Calculated properties

Formula  Symmetry  Case  experiment  Theory  Remark  Result
m-zirconium dioxide  -  holes  -  PBEsol on HSE06 bands  -  ħω_max 101 meV
Hf-Co-Zn compound Hf₂Co₃Zn₂  C2/m, No. 12  -  -  r²SCAN  -  μ_Hf -0.18 Bohr magnetons
nickel tin boride (Ni₂₁SnB₂₀)  Pm3̄m, No. 221  -  volume 8.80 Å³/atom (100 K, diffraction)  r²SCAN  -  atomic volume 9 Å^3/atom
β-zirconium monosilicide  -  Al_Si center, 1 in 12  -  r²SCAN  -  cell parameter a 3.773 angstrom; lattice constant b 9.997 angstrom; lattice constant c 3.774 angstrom; average bond length at the dopant site (9 nearest neighbors) 2.754 angstrom; per-atom volume change ΔV/V_0 0.995 %
Au-Ga-Sn compound Au₂GaSn₈  C2/m, No. 12  -  -  r²SCAN  -  shortest Au–Sn distance 2.79 angstrom; shortest Ga–Sn distance 2.83 angstrom; d_NN(Sn–Sn) 3.07 angstrom
zirconium zinc germanide (ZrZn₂Ge)  I4/mmm, No. 139  -  -  r²SCAN  -  Im ε_inter at ħω = 3 eV 19; Im ε_inter at ħω = 5 eV 10
In2GaAlO6  Pna21  -  -  r²SCAN  -  density ρ 6.00 g cm⁻³; cohesive energy (E_coh) 5.04 eV atom⁻¹
Sc3NiPt2Sn3  P-62m  -  -  r²SCAN  -  shortest Ni–Sn distance 2.62 angstrom; shortest Pt–Sn distance 2.77 angstrom; shortest Sc–Pt distance 2.88 angstrom
Ti-Fe-Ir compound Ti₆Fe₅Ir  Immm, No. 71  -  -  r²SCAN  -  ΔH_f -0.4 eV atom⁻¹
KC3O3  Fddd  electrons  -  HSE06+SOC  -  thermoelectric power (TEP) at 300 K with doping of 1e+18 per cubic centimetre -693 uV/K; thermoelectric power (TEP) at 300 K with doping of 1e+19 per cubic centimetre -495 uV/K; thermoelectric power (TEP) at 300 K with doping of 1e+20 per cubic centimetre -300 uV/K; thermoelectric power (TEP) at 300 K with doping of 1e+21 per cubic centimetre -120 uV/K
SrSn(PO4)2  C2/c  holes  -  r2SCAN+SOC  -  thermoelectric power (TEP) at 300 K with doping of 1e+18 per cubic centimetre 621 uV/K; thermoelectric power (TEP) at 300 K with doping of 1e+19 per cubic centimetre 423 uV/K; thermoelectric power (TEP) at 300 K with doping of 1e+20 per cubic centimetre 233 uV/K; thermoelectric power (TEP) at 300 K with doping of 1e+21 per cubic centimetre 93 uV/K
γ-TiAl  P4/mmm  -  TiAl (γ, P4/mmm): bulk modulus 111 GPa  r²SCAN  -  volume dependence of the magnetic moment, ∂ln m/∂ln V 13.9; bulk modulus of elasticity 113 GPa
copper nickel manganese sulfide (CuNiMnS₄)  Imma, No. 74  -  -  r²SCAN  -  magnitude of C_Q(Ni) 8.44 MHz; maximum nickel nuclear quadrupole resonance (NQR) frequency 4.55 MHz; V_zz(Mn) -2.39 ×10²¹ V/m²; asymmetry parameter of the electric field gradient at Mn 0.04; magnitude of C_Q(Mn) 19.1 MHz; maximum manganese nuclear quadrupole resonance (NQR) frequency 5.72 MHz
Hf-Co-Al compound Hf₂Co₃Al  P3̄m1, No. 164  double counting: fixed, kelvin: 600  -  r2SCAN+DMFT at 600 K with a fixed double counting  -  magnetic-ion contribution to the states at the poorer edge of the DMFT gap (0 if there is no gap or a wide band sets it) 0.00 %
La-Sc-Au compound La₃ScAu₂  Ibam, No. 72  -  -  r²SCAN  -  Im ε_inter at ħω = 3 eV 8.4; Im ε_inter at ħω = 5 eV 5.4
Na₃O₃Sb  I4̄3m, No. 217  Na_Sb center, in the growth that favours it most  -  r2SCAN with HSE06 band edges  further charges may be stable  defect formation enthalpy with the Fermi energy at midgap 2.79 eV
LiCuP3O9  P-1  -  -  r²SCAN  -  ΔH_f -2.1 eV atom⁻¹
Sb₅SiY₁₀  Pmc2₁, No. 26  -  -  r2SCAN+rVV10  -  average Bader volume of Y 19.3 Å³; average Bader volume of Si 36.6 Å³; average Bader volume of Sb 41.4 Å³
CsH₂I  Pmmn, No. 59  -  -  LDA  -  wavenumber of the lowest-lying optical phonon at the Brillouin zone centre (negative if imaginary) -221.8 cm^-1
La2Zn  I4/mmm  -  -  r²SCAN  -  Im ε_inter at ħω = 3 eV 8.4; Im ε_inter at ħω = 5 eV 4.1
B2 RuZr  Pm3̄m, No. 221  -  -  r²SCAN  -  bulk modulus K 193 GPa
Dy3NiGaSe7  P63  -  -  r²SCAN  -  density ρ 6.98 g cm⁻³; decomposition energy (negative if stable) 26 meV/atom
β-titanium tribromide  -  -  -  r2SCAN+U+rVV10  -  V_zz(Ti) -9.14 ×10²¹ V/m²; asymmetry parameter of the electric field gradient at Ti 0.00; magnitude of C_Q(Ti) 54.6 MHz; maximum titanium nuclear quadrupole resonance (NQR) frequency 11.7 MHz; V_zz(Br) -16.0 ×10²¹ V/m²; asymmetry parameter of the electric field gradient at Br 0.44
Al₂GaP₂Sb(010) slab  Cm, No. 8  8.0 Å film  -  r2SCAN+SOC  -  surface electron affinity 4.1 eV
thallium terbium selenide (TlTbSe₂)  R3̄m, No. 166  -  -  r2SCAN+SOC  -  intrinsic thermopower at 900 K 373 uV/K
monoclinic strontium metaniobate  -  W_Nb center, site 4e at 0.01 0.53 0.14  -  r2SCAN with HSE06 band edges  -  number of unpaired electrons in the +1 charge state 0.00; number of unpaired electrons in the 0 charge state 1
MgNb₂O₆ (magnesium niobate)  C2/m, No. 12  -  -  r2SCAN shifted to the HSE06 gap  -  refractive index at 589 nm at 3° to the c axis 1.99; RI at 589 nm (along b) 2.05; refractive index nearly perpendicular to (100) at a wavelength of 589 nm 2.21
Ba2AgO2Cl2  I4/mmm  -  -  r²SCAN  -  daylight transmittance of a 10 nm film 83 %; hyperbolic window width 1.07 eV; average interband dielectric loss factor ε″ over the 800–2500 nm band 0.06
amorphous Si₂N₂O  -  Naᵢ center, mean over sites  -  HSE06  this method failed its lab check in oxides; a learned potential made the glass; the carrier often lies away from the defect  (+1/0) donor level above the valence band 3.56 eV; (+1/0) donor level below the conduction band 1.12 eV
U2Ta  P6/mmm  -  -  HSE06  -  atomic volume 19 Å^3/atom
barium lanthanum tantalum oxide (Ba₂LaTaO₆)  R3̄, No. 148  -2% biaxial strain in the (0001) plane  -  r²SCAN  -  wavenumber of the lowest-lying optical phonon at the Brillouin zone centre (negative if imaginary) -58.48 cm^-1; direction-averaged optical dielectric constant 4.316; zero-frequency electronic refractive index (directional average) 2.077; linear birefringence (e-ray index minus o-ray index) -0.020
C₁₄H₈Cd₃N₁₀S₆  P1̄, No. 2  -  -  r2SCAN+rVV10  -  rigidity modulus 6.3 GPa; E-modulus 16.7 GPa; Poisson's ratio (μ) 0.32; density ρ 2.32 g cm⁻³; bulk modulus of elasticity 14.9 GPa; A_U 2.5